First-principles data

C₁₁H₁₆N₂O₃ (space group #2); r²SCAN+rVV10; atomic volume: 8.4 A^3/atom
RaMn(PO₄)F₂ (space group #14); r²SCAN+U; atomic volume: 13.7 A^3/atom
Sc6CoCu (space group I4/mmm); r²SCAN; atomic volume: 20.9 A^3/atom
KMnVF₆ (space group #149); r²SCAN; atomic volume: 15.9 A^3/atom
BiSc₂F₃ (space group #63); r²SCAN+rVV10; atomic volume: 17.3 A^3/atom
Ni₄Rh₃Zn (space group #139); r²SCAN; atomic volume: 12.3 A^3/atom
B₃AsO₆ (space group #19); r²SCAN; atomic volume: 13.7 A^3/atom
La₈SiTe₄S₃ (space group #166); r²SCAN+rVV10; atomic volume: 30.0 A^3/atom
LiPd₂H (space group #227); optB88-vdW; atomic volume: 15.6 A^3/atom
In₂AlGaN₃P (space group #8); r²SCAN; atomic volume: 15.3 A^3/atom
Li₂(OH)I (space group #62); r²SCAN; atomic volume: 19.1 A^3/atom; vs experiment: volume 19.12 Å³/atom (diffraction)
La₂Cu₄ZnSn (space group #164); r²SCAN; atomic volume: 20.1 A^3/atom
Zr₇O₁₁N₂ (space group #1); r²SCAN; atomic volume: 11.8 A^3/atom
La₃Rh₂In₃ (space group #12); r²SCAN; atomic volume: 26.1 A^3/atom
Cs₂Li₂HfSe₄ (space group #21); r²SCAN+rVV10; atomic volume: 31.0 A^3/atom
RbCuAsSe₃ (space group #11); r²SCAN+rVV10; atomic volume: 25.9 A^3/atom